Simulation summary

NbRuCo (space group P6$_{3}$/mmc) by r2SCAN meta-GGA -> formation energy -0.2 eV per atom
Cu₃K₂RbP₂ (space group R3̄m, No. 166) by DFT (PBEsol) -> formation energy -0.3 eV per atom
Li4AgI5 (space group R3m) by r2SCAN meta-GGA -> formation energy -1.3 eV per atom
ordered Cd$_{0.8}$Hg$_{0.2}$Se (space group I4/mmm) by GAM -> formation energy -0.2 eV per atom
Li$_{2}$SnS$_{3}$ (space group Imm2) by r2SCAN meta-GGA -> formation energy -1.1 eV per atom
GeO$_{2}$ (space group I-42d) by r2SCAN meta-GGA -> formation energy -1.7 eV per atom; vs observed: GeO2 (hexagonal, P3121): formation enthalpy -132.58 kcal/mol (298 K, fluorine bomb calorimetry)
Nb5Al3C (space group P63/mcm) by SevenNet-0 (machine-learned potential) -> formation energy -0.4 eV per atom
pyrophanite (MnTiO$_{3}$) (space group R-3) by PBE0 -> formation energy -2.8 eV per atom; vs observed: formation enthalpy -1359 kJ/mol (298 K, Kubaschewski's thermochemical tables)
Tl3CuNb2Se12 (space group P21/c) by r2SCANh -> formation energy -0.6 eV per atom
Na$_{2}$MnIr$_{2}$S$_{6}$ (space group C2/m) by r2SCAN meta-GGA -> formation energy -0.8 eV per atom
NbSbSe$_{4}$ (space group P3) by r2SCAN+rVV10 -> formation energy -0.6 eV per atom
Ni$_{3}$Cd (space group I4/mmm) by OFR2 -> formation energy 0.1 eV per atom
AgCoO3 (space group P-1) by r2SCAN+U -> formation energy -0.6 eV per atom
La$_{12}$Ni$_{23}$Rh$_{36}$Bi (space group P-6m2) by r2SCAN meta-GGA -> formation energy -0.4 eV per atom
DyNiB$_{4}$ (space group Pbam) by r2SCAN meta-GGA -> formation energy -0.6 eV per atom
CaIr2In2 (space group I4/mmm), started as Fmmm by DFT-LDA (remark: doubtful: it includes the strain energy of another functional's geometry) -> formation energy -0.2 eV per atom